Computed values

| Compound | Space group | System | experimental value | Method | Remark | Result |
|---|---|---|---|---|---|---|
| CdIn4Sb4S | R3m | - | - | r2SCAN | - | bulk modulus 45 GPa |
| As2CoPdSr | I-4m2, no. 119 | - | - | r2SCAN | - | log moment slope with log volume 0.68; hydrostatic bulk modulus 63.6 GPa |
| breithauptite (NiSb) | - | - | - | optB88-vdW | - | lowest optical phonon at the zone centre (negative if imaginary) 119.9 cm⁻¹ |
| PdS4Sn | C2/m, no. 12 | - | - | vdW-DF2 | - | volume 23 Å³ per atom |
| F6NaRb2Zn | Fm-3m, no. 225 | - | - | PBEsol | - | volume 15 Å³ per atom |
| Bi2O6Te | P2_1/c, no. 14 | substitutional Sb on the Te site | - | r2SCAN with HSE06 band edges | further charges may be stable | emission width at 300 K (electron capture at charge 0) 0.66 eV |
| Ba6Se5Te3Zr | Fmm2, no. 42 | - | - | LDA | - | mean electron effective mass 0.62 electron masses |
| Au2O16S4Sr | Fddd, no. 70 | - | - | r2SCAN | - | highest polar longitudinal frequency 1357 cm-1 |
| Sc2AgAl | P4/mmm | - | - | r2SCAN | - | absorption of a small sphere in water (400 to 700 nm) 21 μm²/μm³; absorption of a small sphere in water (700 to 1350 nm) 5.1 μm²/μm³ |
| TiGeO4 | I-4m2 | (101) surface, ending in O over Ge, from the bulk band edges | - | r2SCAN | - | surface ionization energy 7.7 eV |
| NaCl(100) grown on MgSe2(100) | - | - | - | r2SCAN+rVV10 | - | work of separation 0.206 J/m²; shortest distance across 2.56 Å; interface dipole -0.907 eV |
| BrCs2I5Np | I4mm, no. 107 | - | - | r2SCAN+rVV10 shifted to the HSE06 gap | - | refractive index at long wavelengths 2.01; electronic permittivity 4.05; refractive index at 589 nm 2.17; birefringence at long wavelengths 0.022; birefringence at 589 nm 0.025; onset of direct absorption at 1 per μm 2.28 eV |
| ordered SrSe0.8Te0.2 | Immm, no. 71 | +1.2% axial strain in the [001] direction | - | r2SCAN | - | longest distance from Te to its first shell of neighbours 3.305 Å; mean transverse strain -0.303 % |
| Fr2Sb2Si | Ibam, no. 72 | - | - | r2SCAN+rVV10 | - | calculated band gap 0.8 eV |
| Y5PdAu4 | P4/mmm | - | - | r2SCAN | - | unscreened plasma energy of free electrons 5.08 eV; least unscreened plasma energy over polarisations 4.35 eV; lowest plasmon 11.17 eV; plasmonic quality −ε1/ε2 at 633 nm 0.92; sunlight absorbed by an opaque piece 37 %; daylight through a 10 nm film 59 % |
| I6K2Te | P2_1/c, no. 14 | - | optical gap 1.38 eV (optical) | HSE06 | - | calculated band gap 2.2 eV |
| Mo3Al2C(100) grown on LuTaO4(11-1) | - | - | - | r2SCAN+rVV10 | - | shortest distance across 1.79 Å; interface dipole 0.518 eV |
| AuRh2Sn4 | R-3m, no. 166 | - | - | r2SCAN | - | elastic constant (C11) 154 GPa; elastic constant (C12) 99.8 GPa; elastic constant (C13) 76.7 GPa; elastic constant (C33) 204 GPa; elastic constant (C44) 44.3 GPa; elastic constant (C14) -2.3 GPa |
| Bi3Br2NaO4 | Amm2, no. 38 | - | - | r2SCAN shifted to the HSE06 gap+SOC | - | refractive index at long wavelengths 2.26; electronic permittivity 5.09; refractive index at 589 nm 2.36; birefringence at long wavelengths 0.166; birefringence at 589 nm 0.196; Abbe number 15 |
| Hf2IrGa2 | P4/mnc | - | - | r2SCAN | - | states at Fermi level with spin-orbit coupling 0.13 per eV per atom |
| L12 MnNi3 | Pm-3m | (110) surface, ending in MnNi over 2 Ni | - | r2SCAN | - | work function 4.1 eV |
| B4FeIr4Y2 | Fmmm, no. 69 | - | - | r2SCAN | - | interband ε2 (3 eV) 14; interband ε2 (5 eV) 8.8 |
| O6Sc3Y | P2_1/m, no. 11 | vacant Y site | - | r2SCAN with HSE06 band edges | further charges may be stable | unpaired electrons (charge +1) 0.00; unpaired electrons (charge -1) 0.00; unpaired electrons (charge -2) 1; unpaired electrons (charge -3) 0.00 |
| FK5La4O16Si4 | I-4, no. 82 | - | - | r2SCAN | - | isochoric specific heat at 298 K 0.499 J/(g K) |
| C3Hf4 | C2/c, no. 15 | (24-1)-oriented surface | - | the study of adsorption in HSE06 (starting from r2SCAN's structures) | - | adsorption energy of CO by HSE06 -3.755 eV |
| β-GeSe2 | P21/c | - | - | r2SCAN+rVV10 | - | highest phonon frequency 335 cm-1; highest longitudinal phonon frequency at gamma 335 cm-1; mean phonon frequency 160 cm-1; Debye temperature of the mean phonon frequency 308 K; widest phonon gap 30 cm-1; zero point energy 29.8 meV/atom |
| N3W2 | P3_1, no. 144 | - | - | r2SCAN | - | plasma frequency 0.68 eV; rms Fermi velocity 2.53 ×10⁵ m/s; resistivity times mean free path 345 ×10⁻¹⁶ Ω m²; lowest plasma frequency 0.48 eV; highest plasma frequency 0.76 eV; resistivity times mean free path along best axis 312 ×10⁻¹⁶ Ω m² |
| Ti6Sn2Si | P-62m | - | - | r2SCAN | - | volume 18 Å³ per atom |
| CuGeO3 | P21/c | (10-2) surface, ending in O over CuGeO, from the bulk band edges | - | r2SCAN | - | surface electron affinity 5.5 eV |
| CsGaSe2-mC16 | - | - | - | HSEsol | - | net magnetic moment 0.0 μB per atom |
| Nb2TaW3 | Cmm2, no. 35 | - | - | PBEsol | - | lowest optical phonon at the zone centre (negative if imaginary) 60.78 cm⁻¹; electron-phonon coupling constant λ 0.426; electrons' mean free path at 300 K 9.320 nm |
| BaCa4Mg | P4/mmm, no. 123 | - | - | r2SCAN | - | net magnetic moment 0.0 μB per atom |